DFT results

| Compound | Symmetry | Theory | Result | measured |
|---|---|---|---|---|
| monoclinic C$_{8}$H$_{9}$NO$_{6}$ | Pc, monoclinic | HSE | theoretical minimum direct band gap 5.21 eV; theoretical fundamental gap including spin–orbit effects 5.10 eV | - |
| monoclinic CsLiFeCrV$_{2}$O$_{9}$ | P2$_{1}$/m, monoclinic | HSE | theoretical minimum direct band gap 3.12 eV | - |
| monoclinic VF$_{4}$ | C2/m, monoclinic | r²SCAN+U+rVV10 | theoretical minimum direct band gap 2.26 eV | - |
| KAl7Si2F30 | R-3m | HSE | theoretical minimum direct band gap 9.30 eV | - |
| Sc3AsO6 | P21/m | r²SCAN+rVV10 | theoretical minimum direct band gap 3.91 eV | - |
| tetragonal Zr$_{2}$TiO$_{6}$ | P4$_{2}$/mnm, tetragonal | HSE | theoretical minimum direct band gap 4.28 eV | - |
| orthorhombic Ga(SH)S | Pna2$_{1}$, orthorhombic | HSE | theoretical minimum direct band gap 3.79 eV | - |
| tetragonal AgBi$_{2}$GaO$_{5}$ | P4/nmm, tetragonal | r²SCAN+rVV10 | theoretical minimum direct band gap 0.88 eV | - |
| orthorhombic AmOS | Cmce, orthorhombic | r²SCAN | theoretical minimum direct band gap 0.60 eV; theoretical fundamental gap including spin–orbit effects 0.32 eV | - |
| monoclinic PbAuF$_{5}$ | C2/c, monoclinic | HSE | theoretical minimum direct band gap 2.72 eV; theoretical fundamental gap including spin–orbit effects 2.83 eV; theoretical direct gap E$_{g}$,dir with spin-orbit coupling included 2.83 eV | - |
| triclinic C$_{17}$H$_{22}$N$_{2}$O$_{2}$ | P1, triclinic | HSE | theoretical minimum direct band gap 4.85 eV; theoretical fundamental gap including spin–orbit effects 4.45 eV | - |
| orthorhombic Sr$_{2}$SnSe$_{3}$ | Immm, orthorhombic | r²SCAN+rVV10 | theoretical minimum direct band gap 1.63 eV; theoretical fundamental gap including spin–orbit effects 1.48 eV | - |
| monoclinic Ca$_{5}$MnO$_{6}$ | C2/m, monoclinic | HSE | theoretical minimum direct band gap 4.44 eV | - |
| rhombohedral RbBaNiIrO$_{6}$ | R$\bar{3}$m, rhombohedral | HSE | theoretical minimum direct band gap 1.90 eV; density 6.84 g/cc; energy relative to the most stable decomposition products 43 meV atom⁻¹ | - |
| orthorhombic CuGeO$_{3}$ | Pnma, orthorhombic | r²SCANh | theoretical minimum direct band gap 3.28 eV; density 5.79 g/cc | CuGeO3 (dehydrated dioptase type, R-3): band gap 3.47 eV (powder, 300 K, UV-VIS reflectance); CuGeO3 (Pmma): density 5.11 g/cm³ |
| monoclinic Rb$_{2}$CdPuSe$_{4}$ | P2/m, monoclinic | HSE | theoretical minimum direct band gap 1.21 eV | - |